Calculated properties

PET-OMAD-S (machine-learned potential) predicts that gold mercury indium telluride (AuHg₂InTe₄) (I4̄2m, #121) (remark: without LO-TO splitting) has an ω_max(Γ) of 157 cm-1.

GGA-PBEsol predicts that BaNi3 (R-3m) (+2% uniaxial strain along [0001]) has a lowest Γ-point phonon frequency excluding acoustic modes (imaginary reported as negative) of 46.75 cm-1.

r²SCAN+rVV10 predicts that cesium zinc titanium selenide (Cs₂ZnTiSe₄) (Fddd, #70) has a hole eff. mass (a direction) of 1.0 m0 and a hole effective mass along the b axis of 1.3 m0.

r²SCAN+rVV10 gives Se-As-Ge glass (29 at.% As and 28 at.% Ge, balance Se) (remark: a learned potential made the glass) a mass density (ρ) of 4.55 g/cm³.

r²SCAN+rVV10 predicts that amorphous Si58Al42 oxynitride with 55% N (remark: a learned potential made the glass; this method failed its lab check; its conductivities tend to be low) has a thermal conductivity (Allen-Feldman, 300 K) of 1.30 W m⁻¹ K⁻¹ and a coefficient of thermal diffusivity at room temperature of 0.607 mm²/s.

GGA-PBEsol gives Ni₃Sn₄ intermetallic (C2/m, #12) (-1.2% uniaxial strain along [100]) an average volume per atom of 17.4 Å^3/atom. In experiments on unstrained Ni3Sn4 (C2/m), the volume is 17.86 Å³/atom (diffraction).

MACE-MPA-0 (machine-learned potential) gives copper indium tin antimonide (Cu₂In₂SnSb) (P4̄m2, #115) a lowest Γ-point phonon frequency excluding acoustic modes (imaginary reported as negative) of 49.41 cm-1.

r²SCAN with HSE06 band edges gives Co on Mg's site in CaMg2N2 (P-3m1) (in the growth that favours it most) a formation energy at the VBM for charge state +2 of -0.54 eV, a formation energy at the VBM for charge state 0 of 1.05 eV, a formation energy at the VBM for charge state -1 of 3.56 eV and a formation energy at the VBM for charge state -2 of 7.20 eV.

r²SCAN gives A15 V3Ir (Pm-3n) a real part of the dielectric constant at a wavelength of 633 nm of -4.3 and an ε″(633 nm) of 40.

r²SCAN+rVV10 predicts that palladium zirconium selenide (Pd₂ZrSe₃) (P2₁/m, #11) has an average Bader charge of Pd of -0.08 e, an average Bader charge of Zr of 1.86 e and an average Bader charge of Se of -0.56 e.

r²SCAN+rVV10 predicts that YGaTe3 (Cmc21) has a calculated density of 5.29 g/cm³, an E_hull (compound itself excluded from the hull) of 40 meV per atom and an atomization energy per atom of 3.97 eV per atom.

LDA predicts that ordered Si₀.₅Ge₁.₅N₂O (P1, #1) has a calculated minimum direct energy gap of 3.343 eV.

GGA-PBEsol gives Sr₂AgGa intermetallic (P4/mmm, #123) an E_f of -0.29 eV per atom.

r²SCAN gives yttrium scandium zirconium oxide (Y₂ScZrO) (P4/mmm, #123) an unscreened Drude ħω_p of 2.50 eV, a lowest plasmon energy of 7.76 eV, a Q_LSP (−ε′/ε″) at 633 nm of 0.09, a solar-weighted absorptance of an optically thick sample of 47 %, a visible transmittance T_vis at a film thickness of 10 nm of 34 % and a width of the photon-energy range with hyperbolic dispersion of 0.00 eV.

r²SCAN predicts that a random alloy of Ga1.25Co0.75O3 (C2/m) has a mixing enthalpy of 35.2 meV per atom, a mixing enthalpy interaction parameter of 0.375 eV per shared site, a calculated density of 5.81 g/cm³ and a V/V_Vegard − 1 of 0.9 %.

r²SCAN+rVV10 gives rubidium actinium oxide (Rb₃AcO₃) (Imma, #74) an energy above the ground-state hull of 47 meV per atom, an atomization energy per atom of 4.16 eV per atom, a calculated density of 5.10 g/cm³ and a formation energy with SOC of -2.037 eV per atom.

r²SCAN gives scandium gallium oxide (Sc₃GaO) (P6₃/mmc, #194) a real part of the dielectric constant at a wavelength of 633 nm of 1.3 and an ε″(633 nm) of 13.

r²SCAN+rVV10 predicts that MoVSe₂S₂ (P6̄m2, #187) has an abs(C_Q) for S of 8.69 MHz and a frequency of the uppermost S NQR line of 4.34 MHz.

r²SCAN gives Sc6Ir2O (P21/c) a C44 of 50.6 GPa, a C55 of 45.2 GPa, a C66 of 36.0 GPa, a C15 of 2.4 GPa, a C25 of -8.8 GPa and a C35 of -6.9 GPa.

r²SCAN gives La3LuBeS7 (P63) a C11 of 101 GPa, a C12 of 32.4 GPa, a C13 of 34.0 GPa, a C33 of 82.0 GPa and a C44 of 31.7 GPa.

r²SCAN gives PdAg3Au2 (P6/mmm) an absorptive part of the interband relative permittivity at 0.5 eV of 47, an absorptive part of the interband relative permittivity at 0.75 eV of 28, an absorptive part of the interband relative permittivity at 1 eV of 22, an absorptive part of the interband relative permittivity at 1.25 eV of 18, an absorptive part of the interband relative permittivity at 1.5 eV of 15 and an absorptive part of the interband relative permittivity at 2 eV of 12.

SevenNet-l3i5 (machine-learned potential) predicts that MgCrRh4Ga2 (P4/mmm) has a Voigt–Reuss–Hill shear modulus of 36.46 GPa, a VRH-averaged elastic modulus E of 102.0 GPa, a Voigt-Reuss-Hill Poisson ratio ν_VRH of 0.398, a longitudinal wave velocity of the polycrystalline aggregate of 4.838 km/s, a transverse acoustic velocity v_T in polycrystalline form of 1.988 km/s and a Debye temperature from elastic constants of 277.2 K.

r²SCAN gives CuTaO3 (C2/m) (at 300 K) a size of cubic forces relative to harmonic forces in per cent for classical thermal motion of 16, a percentage contribution of four-phonon processes to the scattering of heat-carrying phonons of 16 and a percentage of κ_lat carried by phonon coherences of 10.

r²SCAN predicts that AlB₃N₃Sb (R3m, #160) has a lowest Γ-point phonon frequency excluding acoustic modes (imaginary reported as negative) of -50.93 cm-1.